DFT results

Calculations on LiTaRuSi (F-43m) with PBEsol yield a bulk modulus B of 202 GPa. Calculations on Sc4MnPd2Zn (R-3m) with r2SCAN yield a bulk modulus B of 108 GPa. When ScVO4 (zircon, I41/amd) is measured, the bulk modulus is 178 GPa (300 K, high-pressure powder XRD). Calculations on scandium vanadate (Cmcm) with r2SCAN yield a bulk modulus B of 91 GPa. Calculations on Cs8Au8OsI15Br8 (Cm) with r2SCAN+rVV10 yield a bulk modulus B of 14 GPa.